Pu4CeO10 (I4/mmm)
functional: r²SCAN+U
enthalpy of formation: -3.6 eV per atom

HfSc2MgS6 (R3), CB electrons
functional: HSE06 + spin-orbit coupling
S (600 K, doping 1e+18 cm⁻³): -736 μV K⁻¹
S (600 K, doping 1e+19 cm⁻³): -538 μV K⁻¹
S (600 K, doping 1e+20 cm⁻³): -342 μV K⁻¹
S (600 K, doping 1e+21 cm⁻³): -162 μV K⁻¹

SnMn2O4 (Imma), calculated at 300 K
functional: r²SCAN+U
phonon frequency below which 50% of the heat is carried: 58 cm⁻¹
phonon frequency below which 90% of the heat is carried: 142 cm⁻¹

Mn2CoBa3O9 (C2/m)
functional: r²SCAN+U
highest spin moment in any atom-centred sphere: 2.56 Bohr magnetons

MoY2O6 (I41/acd)
functional: DFT (r2SCAN)
volume per atom: 13 Å³/atom
experiment: MoY2O6 (C2/c): volume = 12.70 Å³/atom (diffraction)

Au2CoTe5 (P-3m1)
functional: r²SCAN+rVV10
mass per unit volume: 9.22 g/cc
energy above the lowest-energy combination of other phases: 78 meV/atom
crystal binding energy relative to isolated atoms: 3.18 eV per atom
DOS at the Fermi level: 0.45 per eV per atom

Si25B75 glass (at.%, density 2.494 g/cm³)
functional: r²SCAN+rVV10
remark: a learned potential made the glass; this method failed its lab check; its conductivities tend to be low
Allen–Feldman thermal conductivity κ_AF at 300 K: 1.03 W/(m·K)
coefficient of thermal diffusivity at 300 K: 0.427 mm²/s

SnRh2Y6 (Immm)
functional: DFT (r2SCAN)
product of resistivity and electron mean free path along the least favourable axis: 53.3 ×10⁻¹⁶ Ω m²

C16H11Cl3O5 (P-1)
functional: r²SCAN+rVV10 shifted to the HSE06 gap
computed onset energy in excess of the band gap E_g: 0.17 eV
direct-transition absorption onset at α = 10 × 10⁴ cm⁻¹: 2.38 eV
α at 589 nm (direct transitions only): 0.00 per μm
ideal solar cell efficiency for a 0.5 μm thick absorber with direct absorption only: 13.6 %

CrAgAl2 (P-3m1)
functional: DFT (r2SCAN)
computed E_g: 0.0 eV

InPt2Y, (010)-cut slab, slab thickness of about 9 Å, indexed in the ordered cell, In atoms nearest the surface replaced with Cd
functional: HISS
workfunction: 4.1 eV

MoMg2O5 (Cmcm)
functional: hybrid DFT (HSE06)
computed E_g: 3.2 eV

SnZrO4 (Cmmm)
functional: DFT (r2SCAN)
surface oxygen vacancy formation energy: 3.21 eV

ScMg3Rh4 (R-3m)
functional: DFT (r2SCAN)
product of resistivity and electron mean free path along the least favourable axis: 10.7 ×10⁻¹⁶ Ω m²

Zr3ScN4 (Pm-3m)
functional: DFT (r2SCAN)
temperature coefficient of resistance (TCR) at 300 K: 0.45 % per K
resistivity ρ at T = 77 K: 0.94 micro-ohm cm
300 K resistivity of a 8 nm line along the most conductive of the three axes: 20 micro-ohm cm
current-weighted average electron MFP ⟨ℓ⟩ at 300 K: 6.8 nm
Drude lifetime τ_D at T = 300 K: 6.5 fs
Wiedemann–Franz estimate of κ_e at T = 300 K: 58 W/(m·K)

Hf2N2S (P-3m1), CB electrons
functional: HSE06 + spin-orbit coupling
S (900 K, doping 1e+18 cm⁻³): -594 μV K⁻¹
S (900 K, doping 1e+19 cm⁻³): -396 μV K⁻¹
S (900 K, doping 1e+20 cm⁻³): -207 μV K⁻¹
S (900 K, doping 1e+21 cm⁻³): -67 μV K⁻¹

PdBiSbO6 (P-31c), hole transport
functional: r²SCAN + spin-orbit coupling
remark: The undoped crystal's own electrons and holes change the coefficient by 10 μV/K or more up to 10¹⁸ per cm³ at 900 K, and the second set's often at heavier doping and lower temperature too. Those values hang on the gap, and on giving electrons and holes the same relaxation time. r2SCAN usually makes a gap too narrow. HSE06 gives these bands a gap of 2.10 eV
S (600 K, doping 1e+18 cm⁻³): 753 μV K⁻¹
S (600 K, doping 1e+19 cm⁻³): 554 μV K⁻¹
S (600 K, doping 1e+20 cm⁻³): 356 μV K⁻¹
S (600 K, doping 1e+21 cm⁻³): 156 μV K⁻¹

3C-GaP, P vacancy defect (Vac_P)
functional: r²SCAN with HSE06 band edges
remark: further charges may be stable
triple acceptor level (-2/-3) above E_v: 2.08 eV
triple acceptor level (-2/-3) below E_c: 0.18 eV

PtSBr2 (P21/m), +1% equibiaxial strain in (100)
functional: hybrid DFT (HSE06)
computed E_g: 2.1 eV

NbTiO4 (C2/m)
functional: r²SCAN+U
m*_DOS (electrons): 2.5 mₑ
conduction band effective density of states N_c at 300 K: 9.9e+19 per cm³
splitting between the lowest CB and the next like-spin CB: 0.14 eV
effective mass of holes: 5.9 mₑ
DOS effective mass m*_DOS (holes): 7.5 mₑ
N_v at 300 K: 5.1e+20 per cm³

AgCd2AlSe4 (I-42m)
functional: r²SCAN+rVV10
enthalpy of formation: -0.7 eV per atom

YOF (P21/c)
functional: DFT (r2SCAN)
fixed-lattice dE_VBM/dT at 300 K: 0.48 meV/K
shift of the valence band top due to zero-point vibrations in a fixed cell: 346 meV
fixed-lattice ΔE_VBM(300 K): 421 meV

VMn2SbO6 (Pnma)
functional: r²SCAN+U
computed smallest direct band-gap energy E_g,dir: 2.49 eV

FeYO3 (P63/mmc)
functional: DFT (r2SCAN)
Curie–Weiss temperature: -995 K